1. AlInAs2(100) (P-4m2) [zincblende (110)] with an YZn(110) (Pm-3m) overlayer: r2SCAN+rVV10 shortest distance across 2.72 Å, interface dipole -0.59 eV
2. tetragonal Ge3Te (P4/mmm): r2SCAN+rVV10 formation energy 0.26 eV/atom
3. InGaZnO4 (P2/m), Li on Zn's site next to a vacancy of In, an ordered alloy: DFT-r2SCAN (remark: the host may rearrange around Li_Zn–v_In(-1); Li_Zn–v_In can rearrange into a lower defect) transition level above valence band (-1/-3) 0.69 eV
4. monoclinic WScN3 (P21/m), scandium-on-tungsten antisite defect: r2SCAN with HSE06 band edges (remark: further charges may be stable) zero phonon line (electron capture at charge -2) 1.33 eV, relaxation energy (electron capture at charge -2) 0.61 eV, mean phonon energy (electron capture at charge -2) 57 meV, lower bound on the Huang Rhys factor (electron capture at charge -2) 10.8, classical barrier to nonradiative capture (electron capture at charge -2) 0.21 eV, emission peak if radiative (electron capture at charge -2) 0.71 eV
5. kesterite-type ZnCu2GeS4, substitutional selenium impurity at the copper site (site 2 of 2), substituted fraction x = 1/8: DFT-HSE06 (remark: doubtful: a hybrid seldom loses a moment, so this one has probably kept a false state from its start) calculated widest gap near the Fermi level 1.370 eV, calculated gap between filled and empty levels 0.000 eV, net spin moment of the cell 0.000 μB, largest spin moment on one atom 0.000 μB; vs experiment: undoped ZnCu2GeS4 (I-4): band gap 2.25 eV (single crystal, spectroscopic ellipsometry at room temperature)
6. wurtzite AlN (P63mc), C on N's site next to Ca on Al's site: DFT-HSE06 (remark: C_N–Ca_Al(+4) may not be converged; C_N(+5) may not be converged) binding energy (positive if they attract) (Fermi level at the valence band's top) 2.85 eV
7. cubic SrB6 (Pm-3m), -1.5% [110] uniaxial strain: DFT-PBEsol (remark: without LO-TO splitting) highest zone-center phonon frequency 1237 cm-1
8. Pb3Hg3S2Se4 (P-3m1), on the lattice of Pb3Sn3S2Se4: DFT-HSE06 calculated band gap 0.00 eV
9. Ba2MnTiO6 (R-3m): r2SCAN+U and HSE06 strongest infrared line 267 cm-1, strongest infrared line's intensity 4712 km/mol, total infrared intensity 14166 km/mol, highest polar longitudinal frequency 723 cm-1
10. tetragonal FeKO2 (I-42d), substitutional lead impurity at the iron site, substituted fraction x = 1/8: DFT-PBEsol net spin moment of the cell 4 μB, largest spin moment on one atom 3.243 μB
11. orthorhombic SbAsTe3 (Pnma): r2SCAN+rVV10 hole mass (along a) 0.12 m_e, hole mass (along b) 0.36 m_e, hole mass (along c) 0.37 m_e
12. NaCl(100) (Fm-3m)/SrN2O6(100) (Pa-3) heterojunction: r2SCAN+rVV10 with HSE06 band edges valence offset (film less substrate) 2.24 eV, conduction offset (film less substrate) 3.14 eV
13. monoclinic Ag8BaS5 (P21/m): r2SCAN + SOC valence spin splitting 0.00 meV, valence spin splitting coefficient α 0.00 eV Å, conduction spin splitting 0.00 meV, conduction spin splitting coefficient α 0.00 eV Å
14. orthorhombic Pu2PdKSe4 (Cmcm): r2SCAN+rVV10 net magnetic moment 1.17 μB/atom
15. (10-10)-oriented hexagonal Bi2WLu6 surface (P-62m): DFT-r2SCAN surface energy 0.87 J/m2
16. tetragonal Ga4Mg4Sr (P42/nmc): DFT-r2SCAN states at the Fermi level 0.31 per eV per atom
17. tetragonal TaAgO3 (P4/mbm), hole-type charge carriers: r2SCAN + SOC Seebeck coefficient at 600 K (doping 1e+18 per cm³) 748 μV/K, Seebeck coefficient at 600 K (doping 1e+19 per cm³) 550 μV/K, Seebeck coefficient at 600 K (doping 1e+20 per cm³) 358 μV/K, Seebeck coefficient at 600 K (doping 1e+21 per cm³) 201 μV/K
18. triclinic Sb6O5F8 (P1), 121Sb Mössbauer spectrum: r2SCAN+rVV10 mean isomer shift against InSb -5.04 mm/s
19. orthorhombic Zr2MgO5 (Cmcm), conduction-band electrons: HSE06 + SOC Seebeck coefficient at 600 K (doping 1e+18 per cm³) -677 μV/K, Seebeck coefficient at 600 K (doping 1e+19 per cm³) -479 μV/K, Seebeck coefficient at 600 K (doping 1e+20 per cm³) -284 μV/K, Seebeck coefficient at 600 K (doping 1e+21 per cm³) -112 μV/K
20. rhombohedral Ag2RbSbCl6 (R3): r2SCAN+rVV10 energy above hull 48 meV/atom, cohesive energy 2.93 eV/atom, density 3.83 g/cm³, formation energy with spin-orbit coupling -1.138 eV/atom
21. (0001)-oriented hexagonal Fe3As surface (P63/mmc), slab thickness = 8.4 Å: DFT-r2SCAN net magnetic moment 2.09 μB/atom
22. tetragonal In5Mg3Ba2 (P-4m2): DFT-r2SCAN resistivity times mean free path along worst axis 42.9 ×10⁻¹⁶ Ω m²
23. Cs2TlInCl4 (P2/m): r2SCAN+rVV10 formation energy -1.66 eV/atom
24. monoclinic MgSr2B2O6 (C2/m): HSE06+BSE binding energy of the lowest direct exciton 0.885 eV, refractive index at 589 nm with excitons 1.845